First-principles data

Calculations on the neutral V$_{Re}$ defect in Cs$_2$ReCl$_6$ [Fm$\bar{3}$m, no. 225] (supercell of 36 atoms) with HSE06 hybrid DFT yield a max. atomic spin moment m$_s$ of 1.311 Bohr magnetons. Calculations on Cs2MnTe2 [Ibam] (-1.5% uniaxial strain along [010]) with r2SCAN meta-GGA yield a max. atomic spin moment m$_s$ of 4.390 Bohr magnetons, an elastic strain energy of 0.869 meV per atom and an axial stress under uniaxial loading (tensile positive) of -0.394 GPa. Calculations on Mo$_4$InSe$_8$ [F$\bar{4}$3m, no. 216] with DFT (PBEsol) yield a max. atomic spin moment m$_s$ of 0.178 Bohr magnetons. Calculations on NiAs-type CrTe [P6$_3$/mmc, no. 194] with HSE06 hybrid DFT yield a max. atomic spin moment m$_s$ of 3.959 Bohr magnetons. When it is measured, the ordered moment is 2.45 μB (NiAs type, for Cr). Calculations on Ag$_5$VO$_4$ [Pmn2$_1$, no. 31] with r2SCAN meta-GGA yield a max. atomic spin moment m$_s$ of 0.000 Bohr magnetons. With rev-vdW-DF2, we obtain for a 2D form of CoCl$_2$ (bilayer, 0° twist, Cl over deeper-lying Cl) a max. atomic spin moment m$_s$ of 2.482 Bohr magnetons and an interlayer binding energy of the bilayer of 0.231 J/m². With DFT (PBE), we obtain for spinel CdCr2Se4 [Fd-3m] (-2% uniaxial strain along [111]) a max. atomic spin moment m$_s$ of 2.995 Bohr magnetons, an elastic strain energy of 2.464 meV per atom and an axial stress under uniaxial loading (tensile positive) of -1.682 GPa. With DFT (PBEsol), we obtain for LiMnPO$_4$ [I$\bar{4}$, no. 82] (cell parameters taken from LiCoPO$_4$) (remark: doubtful) a max. atomic spin moment m$_s$ of 4.412 Bohr magnetons. Experiment gives unstrained LiMnPO4 (olivine, Pnma) an ordered moment of 4.29 μB (for Mn). With DFT-LDA, we obtain for a 2D form of CrPCl [P3m1, no. 156] (2-layer slab) a max. atomic spin moment m$_s$ of 2.290 Bohr magnetons. Calculations on YV$_2$F$_{11}$ [I4/mcm, no. 140] with r2SCAN meta-GGA yield a max. atomic spin moment m$_s$ of 0.980 Bohr magnetons. With DFT (PBEsol), we obtain for the neutral V$_{Sb}$ defect (site 1 of 2) in Al$_7$P$_3$As$_2$Sb$_2$ [R3m, no. 160] (supercell of 56 atoms) a max. atomic spin moment m$_s$ of 0.058 Bohr magnetons. Calculations on Sc$_2$MnGeTe$_5$ [P3m1, no. 156] with DFT-LDA yield a max. atomic spin moment m$_s$ of 4.435 Bohr magnetons. Calculations on Cs$_2$TlVO$_4$ [P2$_1$/m, no. 11] with PBE+U yield a max. atomic spin moment m$_s$ of 0.000 Bohr magnetons. With DFT (PBE), we obtain for perovskite YCrO$_3$ (magnetic moments reversed on every other (001) plane) a max. atomic spin moment m$_s$ of 2.302 Bohr magnetons and an energy difference ΔE relative to the ferromagnetically initialised solution of -28.50 meV per Cr atom. As measured, YCrO3 (Pnma) has an ordered moment of 2.45 μB (for Cr, at 12 K, by neutron diffraction, on a powder). With PBE+U, we obtain for Cs$_2$V$_2$Al$_2$O$_7$ [Cm, no. 8] a max. atomic spin moment m$_s$ of 1.580 Bohr magnetons. Calculations on MnI2 [P-3m1] (at 2 GPa) with DFT-LDA (remark: not the ground state) yield a max. atomic spin moment m$_s$ of 4.354 Bohr magnetons. In experiments on MnI2 (CdI2 type, P-3m1) at ambient pressure, the ordered moment is 4.6 μB (for Mn, helimagnetic phase). With HSEsol, we obtain for rhombohedral perovskite LaCoO$_3$ (remark: doubtful) a max. atomic spin moment m$_s$ of 1.999 Bohr magnetons. Calculations on Cu$_4$CoNiSn$_2$ [C2/m, no. 12] (superlattice with 2/2 periodicity) with DFT (PBE) (remark: doubtful) yield a max. atomic spin moment m$_s$ of 0.246 Bohr magnetons. With HSE06 hybrid DFT, we obtain for VSnS$_4$ [P3m1, no. 156] a max. atomic spin moment m$_s$ of 1.347 Bohr magnetons. Calculations on GdYO$_3$ [P3m1, no. 156] with PBE0 yield a max. atomic spin moment m$_s$ of 6.842 Bohr magnetons. Calculations on Sr2CaCr2O7 [Cmcm] with r2SCAN meta-GGA yield a max. atomic spin moment m$_s$ of 1.990 Bohr magnetons. Calculations on Tl$_2$MnGeTe$_4$ [I$\bar{4}$2m, no. 121] with RPBE yield a max. atomic spin moment m$_s$ of 4.428 Bohr magnetons. With PBE+U, we obtain for GdCo2Ni2B [Cmm2] a max. atomic spin moment m$_s$ of 6.950 Bohr magnetons. With PBE+U, we obtain for Ca2NiSi2O7 [P-421m] a max. atomic spin moment m$_s$ of 1.710 Bohr magnetons.